First-principles data

Crystal  Space group  Case  observed  Method  Remark  Result
cesium erbium cadmium telluride (CsErCdTe$_3$)  Cmcm  -  density 6.016 g/cm³ (orthorhombic, calculated from X-ray cell)  DFT (PBE)  -  density 5.68 g/cm³; energy above competing phases -14 meV/atom
lanthanum manganese chromium oxide (La$_2$MnCrO$_6$)  C2/m  -  -  r2SCAN meta-GGA  -  energy of formation -3.1 eV per atom
EuHPO$_4$  P2$_1$/m  -  -  r2SCAN+rVV10  the magnetic order is undecided  net moment 1.0 μB per atom
hcp Li  P63/mmc  -  volume 21.34 Å³/atom (78 K, diffraction)  r2SCAN meta-GGA  -  volume 21 Å³ per atom
quadruple perovskite YCu$_3$Co$_4$O$_{12}$  -  -  -  r2SCAN meta-GGA  -  volume 9 Å³ per atom
sodium aluminum sulfide (NaAlS$_2$)  R$\bar{3}$m  -  -  r2SCAN meta-GGA  -  density-of-states mass of the electrons 1.02 mₑ; electron mass in the lightest direction 0.35 mₑ; electron mass in the heaviest direction 0.89 mₑ; electrons' distance to the next band at their edge 2.06 eV; density-of-states mass of the holes 5.91 mₑ; hole mass in the lightest direction 0.81 mₑ
Ti$_2$CSn MAX phase  P6$_3$/mmc  +1% uniaxial strain along [0001]  unstrained Ti2CSn (P63/mmc): a = 3.163, c = 13.675 Å, density 6.4 g/cm³ (theoretical density from lattice parameters)  DFT (PBEsol)  -  lattice constant a 3.133 Å; lattice constant c 13.77 Å; density 6.426 g/cm³; mean distance to the nearest neighbour 2.330 Å; shortest distance from Ti to its first shell of neighbours 2.123 Å; longest distance from Ti to its first shell of neighbours 2.123 Å
ordered AlP$_{0.5}$As$_{0.5}$  P$\bar{4}$m2  +1% biaxial strain in the (001) plane  -  WC  -  mean electron mass 0.29 electron masses
ordered Sn$_{0.5}$Ge$_{0.5}$O$_2$  Cmmm  -0.5% biaxial strain in the (001) plane  -  PET-MAD-S 1.6 (machine-learned potential)  -  energy relative to the unstrained cell 0.616 meV/atom; mean in-plane stress, positive in tension -1.861 GPa
SnO (tin monoxide)  -  nanosheet  -  WC  -  electron affinity 2.5 eV
Z-phase CrTaN  P4/nmm  -  -  r2SCAN meta-GGA  -  energy of formation -0.8 eV per atom
strontium magnesium selenide (SrMg$_2$Se$_3$)  Cmc2$_1$  -  -  r2SCAN meta-GGA  -  electronic permittivity 4.11; lowest optical vibration at Γ 49 cm⁻¹; highest vibration at Γ, with the longitudinal shift 337 cm⁻¹; mean frequency of the polar vibrations 119 cm⁻¹
V$_2$O$_5$ (vanadium pentoxide)  P$\bar{1}$  -  V2O5 (Pmmn): volume 12.80 Å³/atom (292 K, diffraction)  r2SCAN meta-GGA  -  volume 13 Å³ per atom
hexagonal gadolinium oxide  P$\bar{3}$m1  -  -  MACE-MPA-0 (machine-learned potential)  -  lowest optical phonon at the zone centre (negative if imaginary) 90.89 cm⁻¹
K2NaAlBi2  Ibam  -  -  HSE06 hybrid DFT  -  calculated least direct gap 1.10 eV
calcium chromium sulfide (CaCrS$_4$)  I4$_1$/amd  -  -  PET-OMAD-S (machine-learned potential)  without LO-TO splitting  top optical phonon 538 cm⁻¹
tetragonal copper manganese arsenide (111)  -  -  -  RPBE  -  adsorption energy of H by RPBE -0.28 eV
K$_2$NaSbSe$_4$  I$\bar{4}$2m  -  -  r2SCAN meta-GGA  -  electronic permittivity by r2SCAN 4.76
CuSc$_2$S$_3$Cl  R$\bar{3}$m  -  -  r2SCAN+D3  -  calculated band gap 0.7 eV
gold tantalum bromide (AuTaBr$_8$)  P$\bar{1}$  -  -  r2SCAN+D4  -  energy of formation -0.7 eV per atom
KHf2N3  P-3m1  -  -  r2SCAN meta-GGA  -  energy of formation -1.6 eV per atom
intermetallic Ba$_4$PtHg$_3$  Im$\bar{3}$m  -  -  r2SCAN+rVV10, from the optical spectrum  -  plasma energy of the free electrons 4.64 eV
calcium thorium phosphide (CaThP$_2$)  R$\bar{3}$m  -  -  r2SCAN+rVV10  -  volume 25 Å³ per atom
beryllium gold scandium sulfide (BeAuScS$_3$)  P3m1  -  -  r2SCAN meta-GGA  -  density 4.93 g/cm³; energy above competing phases 39 meV/atom; cohesive energy 4.66 eV/atom
U$_3$Si$_2$ (triuranium disilicide)  P4/mbm  -  formation enthalpy -166 kJ/mol (high-temperature drop calorimetry)  the learned potential PET-OMATPES, at its own relaxed structure and not DFT's  -  volume in a learned potential, at its own relaxed structure 22.45 Å³ per atom; formation energy in a learned potential, at its own relaxed structures -0.239 eV per atom; energy above rivals in a learned potential, at its own relaxed structures 93 meV per atom
La2LuCl9  Cmcm  -  -  HSE06 hybrid DFT  -  calculated least direct gap 5.28 eV; density 3.72 g/cm³; energy above competing phases 55 meV/atom
ordered Sc$_{0.5}$Al$_{0.5}$N  P4/mmm  +1% biaxial strain in the (001) plane  -  DFT (PBE)  -  lowest optical phonon at the zone centre (negative if imaginary) 91.37 cm⁻¹
cubic potassium tantalate  -  -3.6% biaxial strain in the (001) plane, other dimensions held  unstrained KTaO3 (Pm-3m): smallest direct gap 4.15 eV (295 K, spectroscopic ellipsometry)  HSE06@PBE  -  calculated smallest direct gap 4.610 eV
Ag2Sn  Fm-3m  -  -  r2SCAN meta-GGA  -  density 8.193 g/cm³; mean distance to the nearest neighbour 2.803 Å; lattice constant a 6.472 Å; mean distance from the Ag site to its 4 nearest neighbours 2.803 Å
W$_3$S$_5$Se  Cm  nanosheet, 1 layer  -  PET-OMAD-S+D3(BJ) (machine-learned potential)  -  cleavage energy 0.9 J/m²
RbH (rubidium hydride)  Fm$\bar{3}$m  on the lattice of CsH  unstrained RbH (Fm-3m): band gap 4.91 eV (powder, optical transmission)  HSE06@PBE  -  calculated smallest direct gap 3.842 eV
Ga2Sb2Te5  P-3m1  -  -  HSE06 hybrid DFT  -  calculated least direct gap 0.58 eV